DFT results

crystal, space group, system, method, remark, result, measured
Ti2S, Pnnm, -, r²SCAN, -, bulk modulus 157 GPa, -
YZrS3, Pnma, -, HSE06, -, sizes of the largest moments within atomic spheres (Zr) 0.35 μB, -
C₅H₁₂BaCl₂O₁₁P₂, "C2/m, monoclinic", -, r2SCAN+rVV10, -, exfoliation energy 10.9 meV/Å²; exfoliation energy 10 meV/atom; layer ionisation energy 6.50 eV; layer electron affinity 1.66 eV, -
InUBr₆, "R-3, rhombohedral", -, r2SCAN+U, -, electron mass (in the ab plane) 11 m_e; electron mass (along c) 24 m_e, -
MoCo₂Zn, "P4/mmm, tetragonal", -, r²SCAN, -, plasma frequency 4.99 eV; rms Fermi velocity 5.10 ×10⁵ m/s; resistivity times mean free path 10.4 ×10⁻¹⁶ Ω m²; lowest plasma frequency 3.69 eV; highest plasma frequency 5.53 eV; resistivity times mean free path along best axis 8.35 ×10⁻¹⁶ Ω m², -
ordered AlP₀.₇₅As₀.₂₅, "P-4m2, tetragonal", -, PBEsol, -, formation energy -0.54 eV/atom, -
"Ag(111) (Fm-3m) on a GeS(001) (Pnma) substrate, coincidence cell 3", -, -, r2SCAN+rVV10 with HSE06 band edges, this method failed a lab check: a barrier's change between two metals on one substrate, electron barrier 0.762 eV; hole barrier 0.927 eV, -
Y₂AgSi₃, "P-6m2, hexagonal", -, r²SCAN, -, density 5.14 g/cm³; energy above competing phases 62 meV/atom; cohesive energy 4.78 eV/atom; states at Fermi level 0.44 per eV per atom, -
BaGeAs₂O₆, "Pa-3, cubic", -, r²SCAN, -, magnetic moment 0.00 μB/atom, -
SnV₃O₉, "P-1, triclinic", temperature: 300, HSE06, without scattering by spins, lattice thermal conductivity in its best direction at 300 K by the Boltzmann equation in HSE06 4.69 W/(m K); mean lattice thermal conductivity with one isotope of each element at 300 K by the Boltzmann equation in HSE06 3.70 W/(m K); lattice thermal conductivity along a at 300 K by the Boltzmann equation in HSE06 3.64 W/(m K); lattice thermal conductivity along b at 300 K by the Boltzmann equation in HSE06 4.56 W/(m K); lattice thermal conductivity along c at 300 K by the Boltzmann equation in HSE06 3.34 W/(m K), -
TiSe₂, "P6₃mc, hexagonal", +1.6% biaxial strain in the (0001) plane, rev-vdW-DF2, -, volume 22.3 Å³/atom, unstrained TiSe2 (P-3m1): volume 21.60 Å³/atom (diffraction)
HfGeSi, Cmcm, -, r²SCAN, -, field gradient Vzz (Hf) -3.43 ×10²¹ V/m²; field gradient's asymmetry (Hf) 0.36; quadrupole coupling size (Hf) 279 MHz; highest NQR line (Hf) 59.0 MHz; field gradient Vzz (Ge) 15.4 ×10²¹ V/m²; field gradient's asymmetry (Ge) 0.41, -
MgSn, "R-3m, rhombohedral", -, r²SCAN, -, bulk modulus 50 GPa, -
Cd₆HgS₆Se, "R3m, rhombohedral", "neutral S-site vacancy (V_S) (site 1 of 6), 42-atom cell", PBEsol, -, calculated widest gap near the Fermi level 0.745 eV; calculated gap between filled and empty levels 0.745 eV, -
Ba₆PtRu₂O₁₂Cl₂, "P-3m1, trigonal", -, r²SCAN, -, electron density of states mass 5.7 m_e; effective density of conduction states at 300 K 3.4e+20 per cm³; distance to the next conduction band of its spin 0.03 eV; hole mass 8.3 m_e; hole density of states mass 9.0 m_e; effective density of valence states at 300 K 6.8e+20 per cm³, -
ordered HgAs₁.₅P₀.₅, "C2, monoclinic", -, r²SCAN, -, density 7.16 g/cm³; cohesive energy 2.14 eV/atom, -
Zr₂TiPt₄Sb₄, "I-42m, tetragonal", -, r²SCAN, -, powder d 96.4 pm/V; largest d with pump and harmonic polarised alike 132 pm/V; Miller ratio 0.025 pm/V, -
Sr2Pd2Au2Si3Ge, C2, -, PBEsol, -, longitudinal speed of sound in a polycrystal 4.363 km/s; transverse speed of sound in a polycrystal 2.295 km/s; elastic Debye temperature 286.2 K, -
Y(SeO3)F, P21/m, "F on O's site, site 2e at 0.08 0.25 0.48", HSE06, -, transition level above valence band (+1/0) 2.32 eV; transition level below conduction band (+1/0) 3.18 eV; transition level above valence band (0/-1) 3.31 eV; transition level below conduction band (0/-1) 2.19 eV, -
hexagonal Pd2Ge, P-62m, holes, HSE06+SOC, -, Seebeck coefficient at 600 K (doping 1e+18 per cm³) 5 μV/K; Seebeck coefficient at 600 K (doping 1e+19 per cm³) 5 μV/K; Seebeck coefficient at 600 K (doping 1e+20 per cm³) 5 μV/K; Seebeck coefficient at 600 K (doping 1e+21 per cm³) 6 μV/K, -
ScIrCoSi, F-43m, -, r2SCAN+rVV10, -, magnetic moment 0.25 μB/atom, -
PdF₄, "Fdd2, orthorhombic", native Pd interstitial (Pdᵢ), r2SCAN with HSE06 band edges, further charges may be stable, zero phonon line (electron capture at charge +2) 1.91 eV; relaxation energy (electron capture at charge +2) 0.17 eV; mean phonon energy (electron capture at charge +2) 47 meV; lower bound on the Huang Rhys factor (electron capture at charge +2) 3.7; classical barrier to nonradiative capture (electron capture at charge +2) 4.41 eV; emission peak if radiative (electron capture at charge +2) 1.74 eV, -
Sc₂InN, "P6₃/mmc, hexagonal", -, r²SCAN, -, volume 17.2 Å³/atom, -
CuS, "F-43m, cubic", -, WC, without LO-TO splitting, highest zone-center phonon 293 cm-1, "CuS (hexagonal covellite, P63/mmc): highest zone-centre phonon 474.6 cm⁻¹ (powder, nanostructure, Raman spectroscopy)"